Computed values

[r²SCAN] BiO₄Ta [#15]: heat of formation = -2.42 eV/atom
[r²SCAN] InPd₅Sb [#123]: net magnetic moment μ = 0.00 μB/atom
[r²SCAN] HfZrN2 [P4/nmm]: mean atomic volume = 11.8 Å³/atom
[rev-vdW-DF2] Ga2AlBN4 [P-42m]: theoretical minimum direct band gap = 2.860 eV
[GGA-PBE] NiAs-type PtSn [#194]: mean atomic volume = 20.9 Å³/atom [expt.: volume = 19.78 Å³/atom (diffraction)]
[r²SCAN] Cu₅O₈Pd₂ [#12]: net magnetic moment μ = 0.07 μB/atom
[HSE] MoO₈V₂ [#8]: theoretical Eg^dir = 2.97 eV
[r²SCAN] Ag₄Mg [#87]: net magnetic moment μ = 0.00 μB/atom
[HSE (33% exact exchange)] 10^15 cm⁻³ Zn-doped CuAlS₂ from growth at 500 °C, Cu share 1 and anion share 1: EA − EV = 0.292 eV
[HSE] PS₃Sn [#7]: theoretical electronic band gap = 2.82 eV
[BLYP+D3] Al₂AsGaP₂ [#119]: hole eff. mass (directional harmonic avg.) = 0.251 mₑ, arithmetic mean of the Voigt and Reuss shear moduli = 47.49 GPa, Hill Young's modulus EH = 116.9 GPa, elastic constant C11 = 144.3 GPa, elastic constant C12 = 20.87 GPa
[GGA-PBE] As₂La₄SrTe [#140]: density = 6.29 g/cm³, cohesive energy of the solid = 4.44 eV/atom, electronic density of states at the Fermi level N(EF) = 1.07 per eV per atom
[r²SCAN] monoclinic AlGaO₃ [#12]: heat of formation = -2.70 eV/atom
[GW (G0W0@PBE)] 2H-SnS2 [P-3m1], -1% biaxial strain in the (0001) plane: theoretical electronic band gap = 2.07 eV [expt.: SnS2 (P-3m1): band gap = 2.28 eV (single crystal, p-type, halogen-free vapor transport, 5% excess sulfur)]
[HSE] InAlO2 [I-42d]: theoretical Eg^dir = 2.55 eV, density = 4.81 g/cm³, energy above the lowest-energy combination of other phases = 254 meV atom⁻¹
[PBE0] 3C-CSi [#216], uniaxial strain ∥ [110]: -1%: theoretical electronic band gap = 2.88 eV [expt.: unstrained CSi (3C, F-43m): band gap = 2.2 eV (298 K)]
[r²SCAN] HfOsSi [#129]: density = 13.11 g/cm³, energy above the lowest-energy combination of other phases = 228 meV atom⁻¹, cohesive energy of the solid = 7.06 eV/atom, electronic density of states at the Fermi level N(EF) = 0.32 per eV per atom
[VASP (RPBE)] −1% strained Ru₃Pd/Ru(0001) surface at 10 Pa and 25 °C (remark: counted from water less hydrogen): energy of O* = -0.21 eV
[r²SCAN+rVV10] AlBaF₆Rb [#186]: density = 4.67 g/cm³, energy above the lowest-energy combination of other phases = -4 meV atom⁻¹, cohesive energy of the solid = 5.25 eV/atom
[r²SCAN] As₂C₂TiV₃ [#156]: density = 6.42 g/cm³, energy above the lowest-energy combination of other phases = 0 meV atom⁻¹, cohesive energy of the solid = 5.69 eV/atom, electronic density of states at the Fermi level N(EF) = 0.32 per eV per atom
[r²SCAN] Sr3Cr2W2O12 [R-3m]: heat of formation = -2.75 eV/atom
[VASP (PBEsol with hybrid band edges)] 400 °C-annealed GaAs with a GaSb content of 8% and zinc doping of 10^18.2 cm⁻³ (growth conditions: 500 °C, anion share 0.6, 10^−1 bar hydrogen): log₁₀(p/cm⁻³) = 18.17, log₁₀ of the concentration of compensating charges in cm⁻³ = 13.07, dopant supersaturation = -0.385 eV
[r²SCAN] HfRaS₃ [#194]: mean atomic volume = 26.4 Å³/atom
[r²SCAN] La2Mn2O3S2 [I4/mmm]: theoretical Eg^dir = 1.55 eV
[r²SCAN+rVV10] Br₈C₄O₄Os₃ [#1] (remark: the magnetic order is undecided): maximum local moment m_max = 1.14 Bohr magnetons, magnetization = 0.05 T, energy of the lowest non-ferromagnetic order relative to the ferromagnetic state = -0.2 meV per magnetic atom
[r²SCAN+U] MoO₃Sc [#161]: theoretical Eg^dir = 3.42 eV
[GGA-PBEsol] rock-salt CaS [#225]: elastic constant C44 = 33.66 GPa, ν (Hill average) = 0.223, polycrystalline longitudinal elastic wave velocity vl = 6.632 km s⁻¹, shear sound speed (polycrystalline) = 3.960 km s⁻¹, θD^el = 462.8 K
[PBE+D3] Cu2O [Pn-3m], +0.5% biaxial strain in the (001) plane: CBM effective mass = 0.95 mₑ [expt.: unstrained Cu2O (cuprite, Pn-3m): electron mass = 0.99 m_e]
[MACE-MPA-0 (machine-learned potential)] CSi₆Sn [#6]: shear sound speed (polycrystalline) = 3.566 km s⁻¹, θD^el = 439.7 K
[r²SCAN+rVV10] Cl₆GdNa₃ [#148] (remark: the magnetic order is undecided): net magnetic moment μ = 0.70 μB/atom
[r²SCAN] Cl₇Li₃Sn₂ [#1]: ε∞ = 3.94
[r²SCAN+rVV10] HO₂V [#198]: density = 4.53 g/cm³, energy above the lowest-energy combination of other phases = 97 meV atom⁻¹, cohesive energy of the solid = 5.26 eV/atom, electronic density of states at the Fermi level N(EF) = 0.20 per eV per atom [expt.: HO2V (montroseite, Pnma): density = 4 g/cm³]